DFT results

SrAg2BiF8 (space group P-1) | r2SCAN meta-GGA (remark: has imaginary modes; without LO-TO splitting) | highest Γ-point phonon frequency 399 1/cm
BaAgBiTe3 (space group P21/m) | r2SCAN+rVV10 (remark: without LO-TO splitting) | highest Γ-point phonon frequency 126 1/cm
V2C (space group P-3m1), on the lattice of Ta2C | SevenNet-l3i5 (machine-learned potential) (remark: without LO-TO splitting) | highest Γ-point phonon frequency 519 1/cm
Ga3N2As (space group P3m1), (10-10) biaxial strain, ε = +1% | DFT (PBEsol) (remark: without LO-TO splitting) | highest Γ-point phonon frequency 621 1/cm
TaZn3 (space group P-6m2) | DFT (PBEsol) (remark: without LO-TO splitting) | highest Γ-point phonon frequency 222 1/cm
Na2Cu2HfTe4 (space group C2/m) | r2SCAN meta-GGA (remark: without LO-TO splitting) | highest Γ-point phonon frequency 169 1/cm
CSi5 (space group I-4m2) | DFT (PBEsol) (remark: without LO-TO splitting) | highest Γ-point phonon frequency 587 1/cm
Nb2PtAl3 (space group P3m1) | SevenNet-0 (machine-learned potential) (remark: doubtful: it relaxed to a cell whose proportions differ from the given one's by over 8%; without LO-TO splitting) | highest Γ-point phonon frequency 394 1/cm
Ca3Cr3N5 (space group P-1) | r2SCAN meta-GGA (remark: without LO-TO splitting) | highest Γ-point phonon frequency 697 1/cm
CsKRb2Li4Te4 (space group I4mm) | r2SCAN+D4 (remark: without LO-TO splitting) | highest Γ-point phonon frequency 322 1/cm
NbPd2Al (space group P4/mmm) | HSE06 hybrid DFT (remark: without LO-TO splitting) | highest Γ-point phonon frequency 307 1/cm
AuCuHgSiS4 (space group I-4) | DFT (PBEsol) (remark: without LO-TO splitting) | highest Γ-point phonon frequency 478 1/cm
SrLaGa3O7 (space group Cmm2) | r2SCAN meta-GGA (remark: without LO-TO splitting) | highest Γ-point phonon frequency 810 1/cm
Y6TeS12 (space group R-3) | r2SCAN meta-GGA (remark: without LO-TO splitting) | highest Γ-point phonon frequency 334 1/cm
Ga8Bi4As3Sb (space group P3m1) | PET-OMAD-S (machine-learned potential) (remark: without LO-TO splitting) | highest Γ-point phonon frequency 237 1/cm
VRh (space group P2/m) | PET-OMat-S (machine-learned potential) (remark: without LO-TO splitting) | highest Γ-point phonon frequency 281 1/cm
CoPSe (space group Pbca) | r2SCAN meta-GGA (remark: without LO-TO splitting) | highest Γ-point phonon frequency 453 1/cm
MgCdSTe (space group P3m1), uniaxial strain ε = +0.5% along [0001] | r2SCAN meta-GGA (remark: without LO-TO splitting) | highest Γ-point phonon frequency 343 1/cm
delafossite AgAlO2 (space group R-3m), +2.4% biaxial strain in the (10-10) plane, other dimensions held | r2SCAN+D4 (remark: without LO-TO splitting) | highest Γ-point phonon frequency 668 1/cm [expt.: unstrained AgAlO2 (3-layer polytype, R-3m): highest zone-centre phonon = 711 cm⁻¹ (powder, Raman)]
tetragonal sodium thiophosphate | HSE06 hybrid DFT (remark: without LO-TO splitting) | highest Γ-point phonon frequency 576 1/cm [expt.: highest zone-centre phonon = 570 cm⁻¹ (powder, 100 K, Raman)]
Ca2MnNbO6 (space group P21/c) | r2SCAN+U (remark: without LO-TO splitting) | highest Γ-point phonon frequency 787 1/cm
LaRh2B2O (space group I4/mmm), shear strain of +3% between the [110] and [001] directions | PET-MAD-S 1.6 (machine-learned potential) (remark: without LO-TO splitting) | highest Γ-point phonon frequency 668 1/cm
Co8Pt3 (space group C2/m) | EAM (force field) (remark: without LO-TO splitting) | highest Γ-point phonon frequency 269 1/cm
Y2RuFeZn (space group Imm2) | PET-OMat-S (machine-learned potential) (remark: without LO-TO splitting) | highest Γ-point phonon frequency 219 1/cm